Q: What does HSE12 give for AgAlS2 (P3m1) (-1.6% biaxial strain in the (11-20) plane)?
A: The calculated Eg^dir is 3.490 eV.
Experiment gives unstrained AgAlS2 (I-42d) a band gap of 3.13 eV (single crystal, room-temperature gap).

Q: What does HSE06 give for tetragonal Ta₂CoRu₅ (I4/mmm, No. 139)?
A: The min. optical phonon freq. at Γ (imag. as negative) is 71.81 cm-1.

Q: What does r2SCAN give for orthorhombic Pt₃Cu₄Zn (Immm, No. 71)?
A: The 5d-projected local density of states at the Fermi level per eV per platinum atom is 0.41, the 3d-projected local density of states at the Fermi level per eV per copper atom is 0.12 and the 3d-projected local density of states at the Fermi level per eV per zinc atom is 0.011.

Q: What does r2SCAN with HSE06 band edges give for interstitial O in SrCa2O3 (P-3m1)?
A: The (0/+) defect level above the top of the valence band is 0.60 eV, the (0/+) defect level below the bottom of the conduction band is 4.40 eV, the (2-/0) defect level above the top of the valence band is 3.13 eV and the (2-/0) defect level below the bottom of the conduction band is 1.88 eV.

Q: What does r2SCAN give for rhombohedral Sc₄ZrO (R3̄m, No. 166)?
A: The formation energy from the elements is -1.04 eV atom⁻¹.

Task: estimate the r2SCAN+rVV10 result for triclinic C₁₆H₂₀N₂O₆ (P1̄, No. 2).
Answer: electron effective mass along an axis tilted 12 degrees from [11̄0] 2.5 mₑ and electron effective mass along an axis tilted 22 degrees from [101] 14 mₑ

Task: estimate the r2SCAN result for orthorhombic BiCuO₃ (Pnma, No. 62).
Answer: thermal expansion coefficient along the a axis at 300 K 13.9 ppm/°C, b-axis CTE at 300 K 8.4 ppm/°C and c-axis CTE at 300 K -3.0 ppm/°C

Task: estimate the r2SCAN+U result for YCo3O6 (C2/m) (at 600 K).
Answer: frequency ω at which the normalized cumulative κL of 100 nm grains reaches 50% 195 cm-1 and frequency ω at which the normalized cumulative κL of 100 nm grains reaches 90% 358 cm-1